Calculated properties

With TASK, we obtain for tetragonal Al2 Hg1 S4 (I-4, No. 82) a computed band gap of 3.1 eV. Calculations on orthorhombic CuGeO3 with DFT-HSE06 yield a computed band gap of 4.0 eV. Measurements on it find an optical gap of 3.5 eV (roughly, at an unstated temperature, from the absorption edge).